Ag2Au (I4/mmm), +3% biaxial strain in the (001) plane / DFT (r2SCAN) (remark: without LO-TO splitting) / maximum zone-center phonon frequency (no LO-TO splitting): 151 1/cm
Ca6AgAuSn4 (I4/mmm) / PET-OMat-S (machine-learned potential) (remark: without LO-TO splitting) / maximum zone-center phonon frequency (no LO-TO splitting): 198 1/cm
Ba₂CaTeO₆ (Fm3̄m, No. 225) / hybrid DFT (HSE06) (remark: without LO-TO splitting) / maximum zone-center phonon frequency (no LO-TO splitting): 764 1/cm; vs experiment: highest zone-centre phonon 748 cm⁻¹ (powder, Raman)
SrPbV2O8 (P-3) / DFT (PBEsol) (remark: without LO-TO splitting) / maximum zone-center phonon frequency (no LO-TO splitting): 975 1/cm
Hf₂NbRh₆Zn₃ (Immm, No. 71), -2.25% [010] uniaxial strain / DFT (r2SCAN) (remark: without LO-TO splitting) / maximum zone-center phonon frequency (no LO-TO splitting): 227 1/cm
SnGe₃Te₄ (Pmn2₁, No. 31) / r2SCAN+rVV10 (remark: has imaginary modes; without LO-TO splitting) / maximum zone-center phonon frequency (no LO-TO splitting): 140 1/cm
Zn4SSe3 (R3m) / DFT (PBEsol) (remark: without LO-TO splitting) / maximum zone-center phonon frequency (no LO-TO splitting): 313 1/cm
La₃LuS₆ (P3m1, No. 156) / DFT (r2SCAN) (remark: without LO-TO splitting) / maximum zone-center phonon frequency (no LO-TO splitting): 292 1/cm
RuP₃O₉ (C2/c, No. 15) / DFT (r2SCAN) (remark: has imaginary modes; without LO-TO splitting) / maximum zone-center phonon frequency (no LO-TO splitting): 1287 1/cm
CsRbGe₂F₆ (Pm, No. 6) / DFT (r2SCAN) (remark: without LO-TO splitting) / maximum zone-center phonon frequency (no LO-TO splitting): 565 1/cm
BaSr₂TiO₅ (Immm, No. 71) / DFT (r2SCAN) (remark: without LO-TO splitting) / maximum zone-center phonon frequency (no LO-TO splitting): 589 1/cm
BABF (P6̄2c, No. 190) / DFT (r2SCAN) (remark: without LO-TO splitting) / maximum zone-center phonon frequency (no LO-TO splitting): 1289 1/cm